First-principles data

Crystal & Space group & System & expt. & Method & Remark & Result \\
\hline
CaZnOS & P63mc & +0.75% uniaxial strain along [11-20] & - & PBEsol & - & ε(0) 11.0 \\
KBi2ScTiOs2O12 & P1 & - & - & HSE06 & - & theoretical VBM–CBM gap 1.98 eV \\
tetragonal BaWO$_{4}$(001)/cubic Si(100) interface & - & - & - & r2SCAN+rVV10 & - & work of separation per unit area 0.970 J m-2; shortest interatomic distance across the interface 1.76 Å; interface dipole barrier -1.75 eV \\
Zr$_{2}$GaSb$_{3}$ & P$\bar{4}$m2 & +2.4% [100]/[001] shear strain & - & HISS+SOC & - & theoretical VBM–CBM gap 0.00 eV \\
Sc3MgGa & Cmcm & - & - & r²SCAN & - & Ga quadrupolar coupling constant C$_{Q}$ (absolute value) 1.96 MHz; highest Ga NQR frequency 0.987 MHz \\
monoclinic LaTaO$_{4}$ & - & - & highest zone-centre phonon 832 cm⁻¹ (polycrystal, 97.5% dense, infrared reflectivity fit) & r²SCAN & without LO-TO splitting & highest optical phonon frequency at Γ 866 cm^-1 \\
As3P & Cmcm & - & - & r²SCAN & - & product of resistivity and electron mean free path along the least favourable axis 124 ×10⁻¹⁶ Ω m² \\
ordered GaTe$_{0.5}$Se$_{0.5}$ & P$\bar{3}$m1 & ordering with P$\bar{3}$m1 symmetry, 17% of pairs unlike & - & LDA & - & energy relative to the P63mc ordering -0.036 meV per atom \\
Pd$_{5}$Ag$_{2}$Sn(112) & I4/mmm & - & - & r²SCAN & - & specific surface energy 1.44 J m-2 \\
B$_{17}$H$_{17}$S$_{2}$ & P$\bar{1}$ & - & - & r2SCAN+rVV10 & - & ΔH$_{f}$ -0.11 eV/atom \\
Ag$_{3}$Au & I4/mmm & - & - & r²SCAN & - & average Bader volume per Ag atom 16.5 Å^3; average Bader volume per Au atom 19.9 Å^3 \\
LiMgPtAuSb$_{2}$ & Pmm2 & - & - & r2SCAN+rVV10, from the optical spectrum & - & intraband plasma frequency 5.51 eV \\
CaLaMgNbO$_{6}$ & Cm & - & - & r²SCAN & has imaginary modes & most negative vibrational frequency of the lattice -101 cm^-1; maximum phonon wavenumber 779 cm^-1 \\
BN & F-43m & C on N's site next to a vacancy of B & - & r²SCAN & C_N–v_B(-3) may not be converged; C_N–v_B can rearrange into a lower defect & E$_{bind}$ for C$_{\mathrm{N}}$ (q = -1) + V$_{\mathrm{B}}$ (q = -2) → (C$_{\mathrm{N}}$-V$_{\mathrm{B}}$) (q = -3) (energy cost of separating the pair) -0.90 eV \\
Sn$_{2}$Se$_{3}$ & R$\bar{3}$m & - & - & HSE06 & - & D(E) averaged from about 0.2 eV below to about 0.2 eV above E$_{F}$ 0.279 states/eV per atom \\
Na3Li2AlSi2O8 & Cmce & - & - & HSE06 & - & theoretical VBM–CBM gap 5.98 eV \\
Ca$_{3}$Al$_{2}$Si$_{2}$ & Immm & - & - & r²SCAN & - & maximum phonon wavenumber 430 cm^-1; mean vibrational frequency 206 cm^-1; θ$_{D}$ (from mean phonon frequency) 395 K; widest phononic band gap 28 cm^-1; vibrational energy at 0 K 38.3 meV per atom; specific isochoric heat capacity c$_{v}$ at T = 298 K 0.690 J/(g K) \\
CdBe$_{3}$S$_{3}$Se & Pmm2 & +1.5% strain applied along the [100] axis & - & MACE-MPA-0 (machine-learned potential) & - & ΔE vs. the undeformed cell 1.269 meV per atom; tension-positive uniaxial stress 1.521 GPa \\
ordered Hf$_{1.5}$Zr$_{1.5}$In & Pmmm & - & - & r²SCAN & - & product of resistivity and electron mean free path along the least favourable axis 17.3 ×10⁻¹⁶ Ω m² \\
V$_{4}$W$_{5}$Mo$_{4}$ & C2/m & - & - & r²SCAN & - & hyperbolic bandwidth 0.00 eV; mean interband ε″ (800–2500 nm) 40 \\
SrMg$_{2}$Rh(001) & Cmcm & slab thickness = 8.0 Å & - & HSE06 & - & theoretical VBM–CBM gap 0.00 eV \\
Zr$_{2}$Si on a Si(111) substrate, with segregated Al & - & - & - & r2SCAN with HSE06 band edges & this method failed its lab check & electron injection barrier 0.45 eV; hole injection barrier 0.67 eV \\
GaHfSe & P4/nmm & - & - & r²SCAN & - & total DOS at the Fermi energy calculated with SOC 0.41 per eV per atom \\
antifluorite Li$_{2}$Te & Fm$\bar{3}$m & (001) biaxial strain, ε = -1.5% & unstrained Li2Te (Fm-3m): volume 22.93 Å³/atom (diffraction) & HSE06 & - & volume 22.2 Å3/atom \\